1. TlPuBr5 in No. 15: r2SCAN+rVV10 NN Pu–Br separation 2.69 Å, NN Tl–Br separation 3.27 Å
2. LaCuSi in No. 109: r2SCAN La-site V_zz -6.94 ×10²¹ V/m², asymmetry parameter η of the La EFG tensor 0.49, abs(C_Q) for La 34.6 MHz, highest La NQR frequency 7.22 MHz, Cu-site V_zz 9.44 ×10²¹ V/m², asymmetry parameter η of the Cu EFG tensor 0.03
3. Ba2CaB6O12 in No. 167: r2SCAN enthalpy of formation -2.91 eV per atom
4. Y4CS3 in No. 139, (100) facet, t_film = 13.4 Å: r2SCAN E_vac − E_F 2.27 eV
5. VWNi6 in No. 25: r2SCAN K_0 254 GPa
6. Mo3Rh3Pd2 in Immm: r2SCAN enthalpy of formation -0.11 eV per atom
7. FeRh2Se4 in C2/m: r2SCAN mean phonon frequency 161 1/cm, Debye temperature Θ_D based on the mean phonon frequency ⟨ω⟩ 308 K, width of the widest forbidden frequency range between phonon bands 0 1/cm, ZPE 29.9 meV per atom, c_v at 298 K 0.286 J g⁻¹ K⁻¹
8. Rb3NbTe3Se in No. 160: HSE06 calculated band gap 1.85 eV
9. monoclinic β-molybdenum trioxide: HSE06 calculated direct band gap 3.05 eV, calculated electronic band gap E_g with SOC included 3.03 eV; vs experiment: MoO3 (orthorhombic alpha-MoO3, Pnma): smallest direct gap 3.2 eV (nanostructure, diffuse reflectance spectroscopy), band gap 3.2 eV
10. C14H11Br2N3O2 in No. 2: HSE06 calculated band gap 3.52 eV
11. CrRhAl5 in No. 123: r2SCAN ⟨V_Bader⟩(Cr) 14.5 Å^3, ⟨V_Bader⟩(Rh) 33.8 Å^3, ⟨V_Bader⟩(Al) 12.3 Å^3
12. CaLaAl3O7 in P21: r2SCAN (remark: signs depend on the cell's orientation) purely electronic Pockels coefficient r63 0.13 pm/V, purely electronic Pockels coefficient r52 0.13 pm/V, purely electronic Pockels coefficient r43 0.08 pm/V, purely electronic Pockels coefficient r32 0.08 pm/V, purely electronic Pockels coefficient r41 0.13 pm/V, purely electronic Pockels coefficient r12 -0.01 pm/V
13. Sr2Ag in No. 58: r2SCAN+SOC mean atomic volume 43.6 Å3/atom
14. Be4Ni3Al5O16 in P1, (102) surface: r2SCAN specific surface energy 1.89 J/m²
15. SrScGa4 in No. 191: r2SCAN Sr-site V_zz -0.46 ×10²¹ V/m², asymmetry parameter η of the Sr EFG tensor 0.00, abs(C_Q) for Sr 3.39 MHz, highest Sr NQR frequency 0.565 MHz, Sc-site V_zz 0.49 ×10²¹ V/m², asymmetry parameter η of the Sc EFG tensor 0.00
16. RbPuSbO6 in No. 74: r2SCAN mean atomic volume 16.7 Å3/atom